Calculated properties

1. In7AlP6As2 [No. 6]: LDA density 4.906 g/cm³, mean distance to the nearest neighbour 2.486 Å, lattice constant a 7.126 Å, lattice constant b 4.123 Å, lattice constant c 13.65 Å, β of the conventional cell 100.0 °
2. Li2SiS3 [No. 36]: r2SCAN+rVV10 density 1.98 g/cm³, cohesive energy 4.09 eV/atom; vs measured: density = 1.97 g/cm³ (equilibrium orthorhombic, calculated from lattice parameters)
3. GaTeI [No. 58]: HSE06 calculated band gap 2.4 eV
4. SnGeC6 [No. 111]: PBEsol hole mass (harmonic mean over directions) 0.413 m_e, shear modulus (Hill average) 176.2 GPa, Young's modulus (Hill average) 420.2 GPa, elastic constant C11 378.2 GPa, elastic constant C12 143.2 GPa
5. BaAuH [No. 63]: r2SCAN volume 24 Å³ per atom
6. H2CdGeO4 [No. 6]: PBE (remark: doubtful: it includes the strain energy of another functional's geometry) formation energy -1.2 eV per atom
7. CsPt2Ga [R-3m]: PBE formation energy -0.4 eV per atom
8. Cu2SnTe3 [Cc]: HSE06 calculated least direct gap 0.33 eV
9. Be(OH)2 [No. 144]: HSE06 calculated band gap 7.0 eV
10. Na2BaAg2Se3 [No. 99]: r2SCAN+rVV10 magnetic moment 0.0 μB per atom
11. K2FeScO4 [I-4]: r2SCAN+rVV10 density 3.08 g/cm³, energy above competing phases 101 meV/atom, cohesive energy 5.15 eV/atom
12. Ge2STe [No. 160], -0.5% (0001) biaxial strain: GLLB-SC calculated smallest direct gap 0.994 eV
13. Mn2GeO4 [I-42d]: PBEsol density 4.58 g/cm³; vs measured: Mn2GeO4 (δ, Sr2PbO4 type, Pbam): density = 5.676 g/cm³ (X-ray density, quenched from high pressure, X-ray diffraction)
14. B3 BeSe, -2.4% strain applied along the [110] axis: PBE volume 17 Å³ per atom
15. beta-CoO2H: r2SCAN+U magnetic moment 0.0 μB per atom
16. NbSe2Br2 [No. 2]: an independent-particle absorption spectrum (r2SCAN, shifted to HSE06's gap) electronic permittivity by independent particles 6.97, long-wave birefringence by independent particles 0.245, long-wave refractive index by independent particles 2.64, calculated height of the onset of absorption above the band gap 0.14 eV
17. HfNi2Si2 [No. 139], Co at the Ni position, substitution level 1/10: PW91 (remark: doubtful: it includes the strain energy of another functional's geometry) substitution energy 0.2 eV
18. Rb2KCoF6 [No. 225], ISPIN = 1: r2SCAN+U calculated least direct gap 3.91 eV
19. LiMnSn2S6 [No. 12]: PBE density 3.72 g/cm³, cohesive energy 3.62 eV/atom, states at Fermi level 0.15 per eV per atom
20. RhAl [No. 194]: LDA formation energy -0.7 eV per atom; vs measured: RhAl (Pm-3m): formation enthalpy = -1.102 eV/atom (powder, direct synthesis calorimetry)
21. Mg6Hg5 [No. 72]: r2SCAN, from the optical spectrum plasma energy of the free electrons 5.48 eV
22. PbMnCl6 [No. 148]: r2SCAN+U density 3.87 g/cm³, energy above competing phases 65 meV/atom
23. S2O5 [No. 2]: HSE06 calculated least direct gap 6.35 eV
24. Na2Pt2In [No. 15]: r2SCAN magnetic moment 0.0 μB per atom